DFT results

Crystal & Symmetry & System & Theory & Remark & Result & observed \\
\hline
Ta$_6$MoCo$_5$ & Immm & - & SevenNet-0 (machine-learned potential) & not the ground state & volume 14.9 Å³/atom & - \\
Bi$_3$Te$_2$S$_2$ & C2/m & - & G0W0 from r²SCAN & - & lifetime of electrons at 2 eV by G0W0 5.1 fs; inelastic mean free path of electrons at 2 eV by G0W0 2.0 nm; inelastic mean free path of electrons at 5 eV by G0W0 1.56 nm; lifetime of holes at 2 eV by G0W0 15.7 fs; inelastic mean free path of holes at 2 eV by G0W0 4.3 nm & - \\
Ga$_3$InNAs$_3$ & Pmm2 & - & r2SCAN meta-GGA & - & volume 20.6 Å³/atom & - \\
A15 Zr$_3$Au & Pm$\bar{3}$n & - & DFT-LDA & doubtful: it includes the strain energy of another functional's geometry & formation energy -0.39 eV/atom & - \\
LaZnAs$_2$(100) & P4/nmm & 8.1 Å thick layer & HSE06 hybrid DFT & doubtful: it includes the strain energy of another functional's geometry & surface energy 0.54 J/m2 & - \\
MnPt$_6$Sn & P4/mmm & - & r2SCAN meta-GGA & - & elastic constant (C11) 294 GPa; elastic constant (C12) 187 GPa; elastic constant (C13) 186 GPa; elastic constant (C33) 284 GPa; elastic constant (C44) 84.5 GPa; elastic constant (C66) 90.6 GPa & - \\
C$_3$H$_6$N$_2$O$_4$ & P2$_1$/c & - & HSE06 hybrid DFT & - & calculated least direct gap 5.54 eV; calculated band gap with spin-orbit coupling 5.54 eV & - \\
BaZn(CO$_3$)F$_2$ & P6$_3$/m & - & r2SCAN meta-GGA & - & volume 12.5 Å³/atom & volume = 12.56 Å³/atom (diffraction) \\
SrCuP & P6$_3$/mmc & - & r²SCAN + SOC & The undoped crystal's own electrons and holes change the coefficient by 10 μV/K or more up to 10²⁰ per cm³ at 300 K, up to 10²⁰ at 600 K and up to 10²⁰ at 900 K, and the second set's often at heavier doping and lower temperature too. Those values hang on the overlap, and on giving electrons and holes the same relaxation time. r2SCAN can close a real gap. HSE06 gives these bands a gap of 0.35 eV & undoped carriers of each sign (300 K) 5.7e+19 per cm³; undoped carriers of each sign (600 K) 9.5e+19 per cm³; undoped carriers of each sign (900 K) 1.5e+20 per cm³ & - \\
CaPtSi$_2$(110) & Cmcm & - & BEEF-vdW, on RPBE's structures & - & adsorption energy of CO by BEEF-vdW -0.70 eV & - \\
SiC & P4$_2$/mnm & - & r2SCAN meta-GGA & - & volume 10.8 Å³/atom & SiC (R3m): volume = 10.35 Å³/atom (diffraction) \\
TiGeSb & P4/nmm & - & r2SCAN meta-GGA & - & plasma energy 4.1 eV; root mean square Fermi speed 0.54 ×10⁶ m/s; states of both spins at Fermi level 0.41 per eV per atom; electron phonon coupling lambda 0.34; transport electron phonon coupling 0.37; phonon energy below which half of the transport coupling lies 24 meV & - \\
Sr$_3$Pt$_4$Si$_2$ & C2/m & - & r2SCAN meta-GGA & - & field gradient Vzz (Si) 3.22 ×10²¹ V/m²; field gradient's asymmetry (Si) 0.29 & - \\
Sr$_2$ZnP & Amm2 & - & r²SCAN+rVV10 & - & unscreened plasma energy of free electrons 2.29 eV; least unscreened plasma energy over polarisations 0.89 eV; lowest plasmon 11.95 eV; sunlight absorbed by an opaque piece 63 %; daylight through a 10 nm film 34 %; width of hyperbolic range 0.88 eV & - \\
beta-Si$_3$N$_4$ & - & In atom occupying a Si lattice site ($\mathrm{In_{Si}}$), at the allowed chemical potentials that minimize its formation energy & r²SCAN with HSE06 band edges & further charges may be stable & formation energy with Fermi level in mid gap 2.44 eV & - \\
InGeO3 & P-31m & at 600 K & r2SCAN meta-GGA & - & lattice thermal conductivity (a) 10 W/(m K); lattice thermal conductivity (b) 10 W/(m K); lattice thermal conductivity (c) 7.3 W/(m K) & - \\
MnRu$_5$Si$_4$ & P4/mmm & - & DFT (PBEsol) & not the ground state & volume 12.5 Å³/atom & - \\
Rb$_2$Ba$_3$Br$_8$ & C2/m & - & r²SCAN+rVV10 & - & formation energy -2.27 eV/atom & - \\
SrMoO$_3$ & Imma & -1.6% isotropic strain within the (001) plane & PBEsol+DMFT & - & largest lasting moment of a d shell in the paramagnet 0.486 μB; largest instantaneous moment of a d shell 1.760 μB; mass enhancement of the quasiparticles 1.490 & - \\
HfO2 & Pca21 & F on O's site next to La on Hf's site & PBE0 & - & transition level above valence band (+1/0) 0.98 eV; transition level above valence band (0/-2) 5.93 eV & - \\
CuZnF$_4$ & C2/c & - & r2SCAN meta-GGA & - & gap slope with pressure -28.5 meV/GPa; calculated gap slope with log volume 1.67 eV; calculated least direct gap slope with log volume 1.59 eV; log moment slope with log volume 0.04; hydrostatic bulk modulus 58.6 GPa & - \\
Y$_2$FeNpO$_8$ & Cmmm & - & HSE06 hybrid DFT & - & calculated least direct gap 2.70 eV; calculated band gap with spin-orbit coupling 2.49 eV & - \\
UBN & Cmcm & - & r2SCAN meta-GGA & - & volume 11.9 Å³/atom & volume = 11.75 Å³/atom (diffraction) \\
TaNiPtCu & I$\bar{4}$m2 & - & r2SCAN meta-GGA & - & mean Bader charge (Ta) 1.52 e; mean Bader charge (Ni) -0.21 e; mean Bader charge (Pt) -1.21 e; mean Bader charge (Cu) -0.10 e & - \\